DFT results

Q: What does r²SCAN give for monoclinic Cs<sub>3</sub>CaV<sub>2</sub>O<sub>8</sub> [C2/m]?
A: The maximum ρλ over the transport axes is 333 ×10⁻¹⁶ Ω m² and the transport spin polarization P<sub>t</sub> is -100 %.

Task: estimate the GGA-PBEsol result for Hf3Zr3Pt4Ni2 [Pm] (1 + 1 superlattice).
Answer: volume 17.7 A^3/atom

Task: estimate the r²SCAN + SOC result for holes in rhombohedral CdIn<sub>4</sub>As<sub>4</sub>Se [R3m] (remark: The undoped crystal's own electrons and holes change the coefficient by 10 μV/K or more up to 10¹⁸ per cm³ at 300 K, up to 10¹⁹ at 600 K and up to 10²⁰ at 900 K, and the second set's often at heavier doping and lower temperature too. Those values, of which some even have their sign reversed, hang on the gap, and on giving electrons and holes the same relaxation time. r2SCAN usually makes a gap too narrow. HSE06 gives these bands a gap of 0.35 eV).
Answer: 900 K Seebeck coefficient when doped to 1e+18 carriers per cubic centimeter -96 μV/K, 900 K Seebeck coefficient when doped to 1e+20 carriers per cubic centimeter 197 μV/K and 900 K Seebeck coefficient when doped to 1e+21 carriers per cubic centimeter 99 μV/K

Task: estimate the r²SCAN result for rhombohedral K<sub>2</sub>Ge(IO<sub>3</sub>)<sub>6</sub> [R-3] (600 K).
Answer: κ<sub>L</sub> along a in a single 100 nm grain 1.1 W/(m K), lattice thermal conductivity along the b axis within a single 100 nm grain 1.1 W/(m K) and lattice thermal conductivity κ<sub>L</sub> of an individual 100 nm crystallite along the c axis 0.92 W/(m K)

Task: estimate the r²SCAN result for the (010) surface of Sr2Fe3O3Se2 [Pbam] (ending in Se over Sr).
Answer: surface energy σ 0.74 J/m²

Task: estimate the HSE06 + SOC result for holes in monoclinic BaMg<sub>2</sub>Al<sub>2</sub>N<sub>4</sub> [Cm].
Answer: 300 K Seebeck coefficient when doped to 1e+18 carriers per cubic centimeter 596 μV/K, 300 K Seebeck coefficient when doped to 1e+19 carriers per cubic centimeter 398 μV/K, 300 K Seebeck coefficient when doped to 1e+20 carriers per cubic centimeter 211 μV/K and 300 K Seebeck coefficient when doped to 1e+21 carriers per cubic centimeter 82 μV/K

Task: estimate the GGA-PBEsol result for cubic Li<sub>2</sub>TiTeO<sub>6</sub> [Fm-3m] (remark: without LO-TO splitting).
Answer: highest Γ-point phonon frequency 921 1/cm

Task: estimate the r²SCAN+rVV10 result for orthorhombic NbNiSe<sub>5</sub> [Cmcm].
Answer: R at λ = 450 nm 36 %, R at λ = 550 nm 47 %, R at λ = 633 nm 49 % and R at λ = 650 nm 49 %

Task: estimate the r²SCAN+rVV10 result for monoclinic Cs<sub>3</sub>PrAc<sub>2</sub>Te<sub>6</sub> [C2/m].
Answer: formation energy -1.75 eV atom⁻¹

Task: estimate the r²SCAN+DMFT at 600 K with a fixed double counting result for orthorhombic CoZn [C222<sub>1</sub>] (double counting: fixed, bands: r2scan, kelvin: 600).
Answer: change in resistivity ρ on lowering the assumed scattering rate from Γ to Γ/10 8 % and electronic thermal conductivity κ<sub>e</sub> in the paramagnetic state at 600 K from DMFT 11.4 W/(m K)

Task: estimate the r²SCAN result for ZnBeS2 [R3m] (at 300 K).
Answer: upper cut-off frequency enclosing 50% of the integrated spectral thermal conductivity κ(ω) for 100 nm grains 111 1/cm and upper cut-off frequency enclosing 90% of the integrated spectral thermal conductivity κ(ω) for 100 nm grains 231 1/cm

Task: estimate the r²SCAN+rVV10 result for orthorhombic Ac<sub>3</sub>As<sub>2</sub>Se [Immm].
Answer: density of electronic states at ε<sub>F</sub> 0.29 per eV per atom

Q: What does r²SCAN with HSE06 band edges give for P vacancy in chalcopyrite Ga2AsP [I-42d] (in the growth that favours it most) (remark: further charges may be stable)?
A: The formation energy (E<sub>F</sub> = E<sub>g</sub>/2) is 2.34 eV.

Task: estimate the r²SCAN result for tetragonal Ti<sub>3</sub>NiZn<sub>2</sub> [P4/mmm].
Answer: ε<sub>1</sub> at 633 nm 1.7 and imaginary part of the dielectric function at 633 nm 20

Task: estimate the HSE result for CaAl2S4 [Fddd].
Answer: high-frequency dielectric constant ε<sub>∞</sub> 4.46, refr. index 2.11, n<sub>max</sub> − n<sub>min</sub> 0.117, sub-gap reflectivity R 0.128 and clamped-ion polarisability 19.6 Å³ per formula unit

Task: estimate the r²SCAN+U+rVV10 result for monoclinic CsCoMnCl<sub>6</sub> [C2].
Answer: chlorine 3p occupation number per atom 5.6 and Cl 3p-band center vs. VBM (occupied states) -2.15 eV

Task: estimate the r²SCAN+rVV10 result for an orthorhombic CaSn<sub>2</sub>O<sub>3</sub>(0 1 0) slab [Pnma] (Sn termination above O).
Answer: cleavage energy per unit area 25.8 meV Å⁻² and half the trace of the surface stress tensor (tensile positive) -0.1 N/m

Q: What does r²SCAN+rVV10 with HSE06 band edges give for a nitrogen interstitial in tetragonal thorium nitride iodide [P4/nmm]?
A: The number of unpaired electrons per defect of charge +3 is 0.00, the number of unpaired electrons per defect of charge +1 is 0.00, the number of unpaired electrons per defect of charge 0 is 1, the number of unpaired electrons per defect of charge -1 is 0.00 and the number of unpaired electrons per defect of charge -3 is 0.00.

Task: estimate the r²SCAN result for tetragonal titanium disulphide [I4/m].
Answer: volume 22.6 A^3/atom
In the lab, TiS2 (C2/m) shows a volume of 39.12 Å³/atom (diffraction).

Task: estimate the r²SCAN result for a tetragonal Ti<sub>2</sub>CoNiSb<sub>2</sub>(1 1 3) slab [P-4m2] (spin polarization neglected).
Answer: surface energy σ 1.50 J/m²

Q: What does r²SCAN give for trigonal AgCuAlF<sub>6</sub> [P-31c]?
A: The splitting between the top valence band and the next same-spin band is 0.08 eV.

Task: estimate the r²SCAN+rVV10 result for monoclinic CsNaRuCl<sub>6</sub> [C2].
Answer: ΔE<sub>hull</sub> 82 meV atom⁻¹, energy of cohesion 3.26 eV atom⁻¹ and density ρ 2.71 g cm⁻³

Q: What does r²SCAN+rVV10 give for monoclinic K<sub>2</sub>ThPuSe<sub>4</sub> [P2/m]?
A: The magnetic moment per atom is 0.00 μB/atom.

Task: estimate the GGA-PBEsol result for trigonal V<sub>6</sub>C<sub>5</sub>.
Answer: ħω_p 2.2 eV, root-mean-square Fermi velocity 0.18 ×10⁶ m/s, spin-summed density of states at the Fermi energy 0.53 per eV per atom, dimensionless electron–phonon coupling (EPC) strength λ 0.34, transport EPC parameter 0.33 and λ<sub>tr</sub>-weighted median phonon energy 38 meV

Q: What does PBEsol+DMFT give for tetragonal CaCo<sub>2</sub>Si<sub>2</sub> [I4/mmm]?
A: The largest paramagnetic-state d-shell local moment at long times is 0.081 Bohr magnetons, the largest instantaneous d-electron local moment is 1.350 Bohr magnetons and the m*/m<sub>band</sub> is 1.212.

Q: What does r²SCAN give for Sc3SiSe2 [Immm]?
A: The calculated E<sub>gap</sub> is 0.00 eV.

Task: estimate the HSE result for the boron vacancy in trigonal CsBaB<sub>3</sub>O<sub>6</sub> [P321] (Wyckoff site 6g, x = 0.2, y = 0.58, z = 0.71).
Answer: (-2/-3) thermodynamic transition level above the valence band edge 4.45 eV and (-2/-3) thermodynamic transition level below the conduction band edge 1.21 eV

Task: estimate the r²SCAN result for orthorhombic PdPt<sub>3</sub>Ga [Cmcm].
Answer: gallium 4p occupation number per atom 2.1 and Ga 4p-band center vs. E<sub>F</sub> (occupied states) -4.62 eV

Task: estimate the r²SCAN+rVV10 with HSE06 band edges result for In on Al's site in Cu2InAlTe4 [I-4] (in the growth that favours it most).
Answer: charge-state 0 formation energy (E<sub>F</sub> at the VB maximum) 0.04 eV

Task: estimate the r²SCAN result for CeNiB4 [I4/mmm].
Answer: density of electronic states at ε<sub>F</sub> 0.69 per eV per atom

Q: What does PET-OMat-S (machine-learned potential) give for CuAlSTe [I212121]?
A: The formation energy is -0.52 eV atom⁻¹.

Q: What does r²SCAN + SOC give for monoclinic potassium chloroaurate [P2<sub>1</sub>/c] (remark: The undoped crystal's own electrons and holes change the coefficient by 10 μV/K or more up to 10¹⁸ per cm³ at 900 K, and the second set's often at heavier doping and lower temperature too. Those values hang on the gap, and on giving electrons and holes the same relaxation time. r2SCAN usually makes a gap too narrow. HSE06 gives these bands a gap of 2.59 eV; The holes are so heavy that they may hop rather than move in bands, which the calculation assumes)?
A: The intrinsic S(900 K) along the σ<sub>max</sub> axis is -851 μV/K, the Seebeck coeff. (intrinsic, 2nd most conductive direction, 900 K) is -612 μV/K and the zero-doping Seebeck coefficient at 900 K in the third most conductive principal direction is -506 μV/K.